{"formula": "Sn3CdO4", "sg": "I4mm", "case": "at 6 GPa", "xc": "r2SCAN+D3(BJ)", "volume per atom [Å³/atom]": 15.0}
{"formula": "CaMnOSe", "sg": "Pnma", "xc": "r2SCAN", "volume per atom [Å³/atom]": 19.5}
{"formula": "Ti(NH3)2(CH4)F4·H2O", "sg": "P1", "xc": "r2SCAN+rVV10", "volume per atom [Å³/atom]": 9.0}
{"formula": "AuUCsTe3", "sg": "Cmcm", "xc": "SevenNet-0 (machine-learned potential)", "volume per atom [Å³/atom]": 37.9}
{"formula": "Re2MgSr3N6", "sg": "P-3m1", "xc": "r2SCAN", "volume per atom [Å³/atom]": 17.3}
{"formula": "Bi2Pt2AuTe4", "sg": "P-3m1", "xc": "r2SCAN+rVV10", "volume per atom [Å³/atom]": 25.7}
{"formula": "BiY6Se4", "sg": "Cmcm", "xc": "r2SCAN+rVV10", "volume per atom [Å³/atom]": 25.5}
{"formula": "NbSi2C3", "sg": "P6_3mc", "xc": "HSE06", "volume per atom [Å³/atom]": 11.5}
{"formula": "VHf6Sb2", "sg": "P-62m", "xc": "r2SCAN", "volume per atom [Å³/atom]": 21.1}
{"formula": "PbCdOF2", "sg": "Cmcm", "xc": "r2SCAN+rVV10", "volume per atom [Å³/atom]": 15.4}
{"formula": "CuTa5", "sg": "C2/m", "xc": "HSE06", "volume per atom [Å³/atom]": 17.4}
{"formula": "cubic BaTiO3", "sg": "Pm-3m", "expt.": "volume 13.61 Å³/atom (diffraction)", "xc": "r2SCAN+rVV10", "volume per atom [Å³/atom]": 12.6}
{"formula": "Zr4BC3", "sg": "Pm-3m", "case": "no spin", "xc": "r2SCAN", "volume per atom [Å³/atom]": 13.4}
{"formula": "B2 CoFe", "sg": "Pm-3m", "case": "-2% biaxial strain in the (111) plane", "expt.": "unstrained CoFe (Pm-3m): volume 11.66 Å³/atom (diffraction)", "xc": "PET-OMat-S (machine-learned potential)", "volume per atom [Å³/atom]": 11.2}
{"formula": "CuRh2Ti", "sg": "Pmmn", "xc": "r2SCAN", "volume per atom [Å³/atom]": 13.6}
{"formula": "GaRu3Ge2", "sg": "P6/mmm", "xc": "PBEsol", "volume per atom [Å³/atom]": 16.4}